Computed values

formula & space group & system & method & remark & result & observed \\
\hline
ordered Cd$_{0.25}$Mg$_{0.75}$O & P$\bar{4}$m2, #115 & - & DFT (PBEsol) & - & frequency of the lowest Γ-point optical mode (negative values denote imaginary frequencies) 86.44 cm^-1 & - \\
K5UO5 & C2/m & - & r2SCAN+U & - & E$_f$ -2.22 eV atom⁻¹ & - \\
chalcopyrite MgGeSb$_2$ & - & - & HSE06 hybrid DFT & - & theoretical bandgap 0.94 eV & - \\
CuCN2 & Cmcm & - & r2SCAN+rVV10 & - & highest lattice vibrational frequency 2073 cm^-1; frequency of the uppermost LO branch as q → 0 2073 cm^-1; centroid of the phonon DOS 545 cm^-1; θ$_D$ (from mean phonon frequency) 1046 K; largest phonon DOS gap 634 cm^-1; vibrational zero-point energy 101.4 meV atom⁻¹ & - \\
MgSb$_4$Se$_7$ & C2/m, #12 & - & HSE06 with spin–orbit coupling & - & ratio of electrical conductivity to relaxation time at room temperature without doping 1.2e-05 ×10¹⁸ per Ω m s; ratio of electrical conductivity to relaxation time at 600 K without doping 0.014 ×10¹⁸ per Ω m s; ratio of electrical conductivity to relaxation time at 900 K without doping 0.19 ×10¹⁸ per Ω m s & - \\
FrTl$_2$F$_7$ & Cmmm, #65 & neutral fluorine interstitial (F$_{\mathrm{i}}$), 30-atom cell & DFT (PBEsol) & - & net spin magnetic moment per cell 1 μB; largest local spin magnetic moment μ$_{spin}$ 0.537 μB & - \\
Ni$_2$Ga$_3$ on an InGaAs$_2$(001) substrate & - & - & r2SCAN with HSE06 band edges & this method failed its lab check & n-type barrier height -0.05 eV; p-type barrier height 0.57 eV & - \\
CsLaCdSe$_3$ & Cmcm, #63 & - & HSE06 hybrid DFT & - & theoretical smallest direct gap 3.04 eV; theoretical band gap with SOC 2.91 eV; theoretical minimum direct band gap with spin-orbit coupling 2.91 eV & - \\
Pd2PtSn2 & Cmc21 & - & r2SCAN meta-GGA & - & DOS at E$_F$ 0.34 per eV per atom & - \\
Ga$_2$TeSe$_4$ & I4/m, #87 & - & r2SCAN+rVV10 & - & elastic stiffness C11 57.8 GPa; elastic stiffness C12 -1.9 GPa; elastic stiffness C13 13.7 GPa; elastic stiffness C33 93.4 GPa; elastic stiffness C44 21.8 GPa; elastic stiffness C66 21.0 GPa & - \\
Hf$_2$ZrGe & Cmcm, #63 & - & r2SCAN meta-GGA & metallic, and in good metals electrons carry most of the heat & bulk-to-shear modulus ratio 1.84; v$_l$ 4.53 km s⁻¹; sound velocity v$_T$ (shear mode) 2.54 km s⁻¹; average acoustic velocity 2.83 km s⁻¹; T$_D$ 307 K; minimum lattice thermal conductivity 0.71 W/(m·K) & - \\
TlCeIn$_2$Cl$_6$ & R3, #146 & - & HSE06 hybrid DFT & - & magnitude of the largest Ce magnetic moment within atomic spheres 0.98 μB & - \\
Li$_2$CaMoCl$_8$ & P$\bar{1}$, #2 & - & r2SCAN+U+rVV10 shifted to the HSE06 gap & - & theoretical absorption edge offset above E$_g$ 0.00 eV; linear absorption coefficient (direct transitions, 589 nm) 3.6 per μm; theoretical maximum power conversion efficiency of a 0.5 μm thick solar cell from direct absorption 25.4 % & - \\
K2Mn2(P2O7)F2 & Pbcn & - & r2SCAN+U & - & V$_{zz}$(K) 2.17 ×10²¹ V/m²; asymmetry parameter of the electric field gradient at K 0.86; K quadrupolar coupling magnitude 3.17 MHz; max. NQR freq. (K) 1.77 MHz; V$_{zz}$(P) 6.25 ×10²¹ V/m²; asymmetry parameter of the electric field gradient at P 0.17 & - \\
HfSnS$_3$ & Pnma, #62 & - & r2SCAN+rVV10 & - & E$_f$ -1.30 eV atom⁻¹ & - \\
rhombohedral perovskite potassium niobium oxide & - & - & r2SCAN meta-GGA & without LO-TO splitting & highest phonon wavenumber at q = 0 (without LO–TO splitting) 591 cm^-1 & highest zone-centre phonon = 600 cm⁻¹ (A1(TO) frequency) \\
Y$_3$Al$_4$Ge$_2$ & P$\bar{6}$2m, #189 & - & r2SCAN meta-GGA & - & bulk modulus B 84 GPa & - \\
RbZn4As3 & P4/mmm & at 300 K & r2SCAN meta-GGA & - & phononic part of the thermal conductivity 1.5 W/(m·K); κ$_{lat}$ without phonon-isotope scattering 1.5 W/(m·K); lattice thermal conductivity at a grain size of 100 nm 1.3 W/(m·K); thermal diffusivity α (lattice only) 0.85 mm²/s; ρc_v 1.78 MJ/(m³ K); mode-heat-capacity-weighted average anharmonic linewidth as a percentage of frequency 6.4 & RbZn4As3 (P4/mmm): thermal conductivity = 1.61 W/(m K) (polycrystal, doped, 97% dense, 312 K, less the electrons' part, laser flash) \\
CoPt$_3$Ni$_4$ & P4/mmm, #123 & - & r2SCAN meta-GGA & - & frequency of the lowest Γ-point optical mode (negative values denote imaginary frequencies) 60.43 cm^-1 & - \\
Sr$_3$WCr$_2$MnCu$_2$ & P3m1, #156 & - & r2SCAN meta-GGA & the magnetic order is undecided & max. atomic moment 3.74 μB; magnetization 0.08 T; abs(P(E$_F$)) 1 %; energetic preference for ferromagnetism over the lowest-lying alternative ordering -379 meV per magnetic atom & - \\
Ti$_6$AuBi & Pm$\bar{3}$, #200 & - & r2SCAN meta-GGA & - & ⟨q$_{Bader}$⟩(Ti) 0.69 e; ⟨q$_{Bader}$⟩(Au) -2.52 e; ⟨q$_{Bader}$⟩(Bi) -1.63 e & - \\
Ag$_2$SnSeS$_2$ & Cmc2$_1$, #36 & silver-on-tin antisite (AgSn), in the growth that favours it most & r2SCAN+rVV10 with HSE06 band edges & - & E$_f$(q = 0, E$_F$ = E$_{VBM}$) 1.65 eV; E$_f$(q = -2, E$_F$ = E$_{VBM}$) 3.03 eV; E$_f$(q = -3, E$_F$ = E$_{VBM}$) 4.58 eV & - \\
Mn$_2$FeAl$_3$(103) surface & P4/mmm, #123 & - & r2SCAN meta-GGA & on (103), N next to Mn, H to Al and Mn & r2SCAN final-state (FS) energy of NH$_3$ split into neighbouring adsorbates -0.85 eV & - \\
Y$_2$CuSe & Cmcm, #63 & - & vdW-DF3-opt1 & - & average DOS within approximately ±0.2 eV of the Fermi level 0.646 states/eV per atom & - \\
AuBiO$_2$ & P6$_3$/mmc, #194 & - & MACE-MPA-0 (machine-learned potential) & - & frequency of the lowest Γ-point optical mode (negative values denote imaginary frequencies) 21.07 cm^-1 & - \\
ErZn$_2$ & Imma, #74 & - & r2SCAN meta-GGA & - & superconducting gap Δ neglecting 4f magnetic moments 0.052 meV; London magnetic penetration depth with 4f moments neglected 54 nm; ξ (no 4f moments) 1500 nm; electronic specific heat coefficient γ including electron-phonon enhancement 4.7 mJ/(K² mol of formula units); N(E$_F$) for both spins 0.47 per eV per atom; ω$_p$ 4.4 eV & - \\
Lu$_6$Mn$_{23}$ & Fm$\bar{3}$m, #225 & - & r2SCAN meta-GGA & - & theoretical bandgap 0.00 eV & - \\
Sr$_2$InGeTe$_5$ & Cmc2$_1$, #36 & - & r2SCAN+rVV10 & - & average volume per atom 32.8 A^3/atom & - \\
ScCu$_2$Ag & Fm$\bar{3}$m, #225 & - & r2SCAN meta-GGA & metallic, and in good metals electrons carry most of the heat & bulk-to-shear modulus ratio 4.35; v$_l$ 4.41 km s⁻¹; sound velocity v$_T$ (shear mode) 1.85 km s⁻¹; average acoustic velocity 2.09 km s⁻¹; T$_D$ 251 K; minimum lattice thermal conductivity 0.73 W/(m·K) & - \\
ScOBr/PdS$_2$ bilayer & - & - & HSE06 with r2SCAN's spin-orbit shift & - & theoretical band gap of the bottom layer 2.21 eV; theoretical band gap of the top layer 4.83 eV & - \\
Hf$_6$SnBi$_2$ & P$\bar{6}$2m, #189 & -1.5% uniaxial strain along [0001] & HSE06 hybrid DFT & - & theoretical bandgap 0.00 eV & - \\
Co$_3$Pt$_2$Al$_3$ & R$\bar{3}$m, #166 & - & SCAN+rVV10 & doubtful: it includes the strain energy of another functional's geometry & E$_f$ -0.55 eV atom⁻¹ & - \\